Sn2Pb2Rb3Cs (Pm, no. 6) / HSE12s / computed band gap: 0.00 eV
Ba3CaCr4(PO4)8 (C2) / HSE06 / computed band gap: 1.90 eV
GaxAl1−xAs (x = 0.255) (F-43m, no. 216), configurationally random alloy / HSE06 / computed band gap: 2.08 eV
MoWC (P-3m1, no. 164) / PBEsol+DMFT / computed band gap: 0.00 eV
Zn2CdCaS4 (Amm2, no. 38), +1.5% uniaxial strain along [100], other dimensions held / r2SCANh / computed band gap: 2.74 eV
magnesium orthogermanate (Mg2GeO4) (Cmc2_1, no. 36) / HSE06 / computed band gap: 5.34 eV; vs experimental value: Mg2GeO4 (spinel, Fd-3m): optical gap 5.1 eV (film, spectroscopic ellipsometry)
ScGa3Al2N6 (P-4m2) / PBEsol / computed band gap: 2.36 eV
HoCs3F6 (C2/m, no. 12) / HSE06 (remark: 4f levels left out) / computed band gap: 8.14 eV
Rb2Li2HfS4 (C2/m) / HSE06 / computed band gap: 2.46 eV
Co4P4Se3S (R3, no. 146), on the lattice of Rh4P4Se3S / r2SCAN / computed band gap: 0.95 eV
Tl2PbNiF6 (Pmmn) / HSE06 / computed band gap: 4.66 eV
Nb2PdS6 (C2/m, no. 12), -1.2% biaxial strain in the (010) plane / BEEF-vdW / computed band gap: 0.00 eV
tungsten dinitride (WN2) (Fd-3m, no. 227) / DD-r2SCANH / computed band gap: 1.32 eV
Ti8Ni2CuAg (I4/mmm) / HSE06 / computed band gap: 0.00 eV
AlAu2La (R-3m, no. 166) / r2SCAN / computed band gap: 0.00 eV
WMnAl (I4mm) / HISS / computed band gap: 0.00 eV
CrCo2PtN (P4/mmm) / M06-SX / computed band gap: 0.00 eV
MnTaO4 (C2/m) / HSE06 / computed band gap: 2.85 eV
MnAgSe2 (P-3m1, no. 164), (10-10) face, 6.5 Å film / HSE06 / computed band gap: 0.00 eV
Sr4GeBr4 (C2/m, no. 12) / HSE06 / computed band gap: 0.91 eV
CaCu3O4 (Cmmm) / r2SCAN (remark: doubtful) / computed band gap: 0.41 eV
CoAgF5 (C2/c, no. 15) / r2SCAN+U / computed band gap: 1.04 eV
cubic KSF (Fm-3m, no. 225) / HSE06 / computed band gap: 9.92 eV; vs experimental value: optical gap 9.6 eV (powder, 7.3 K, exciton peak in synchrotron VUV luminescence excitation spectrum)
SnCa3F2 (Cmcm, no. 63) / GW (G0W0 from r2SCAN) / computed band gap: 1.75 eV
InAlZn2Rh2Ir2 (P-42m, no. 111) / PBEsol / computed band gap: 0.00 eV
boron monophosphide (BP) (R-3m, no. 166) / HSE06 / computed band gap: 1.48 eV; vs experimental value: BP (F-43m): band gap 2.0 eV (300 K)
Cd3SbBr3 (Pm-3m, no. 221), -2.4% biaxial strain in the (111) plane / HSE06 / computed band gap: 0.00 eV
ScPt7 (Fm-3m) / HSE12+SOC / computed band gap: 0.00 eV
NbPb2O4 (I4/mmm, no. 139), on the lattice of Ba2NbO4 / HSE06 / computed band gap: 0.00 eV
PdYCa2Sr (P4/mmm, no. 123) / r2SCAN / computed band gap: 0.00 eV
caesium tin iodide (CsSnI3) (Pnma, no. 62), on the r2SCAN+rVV10 structure / CAM-B3LYP (remark: it relaxed far from the starting structure) / computed band gap: 3.31 eV
LaAgOSe (P4/nmm), +2% uniaxial strain along [001] / HSE06 / computed band gap: 2.15 eV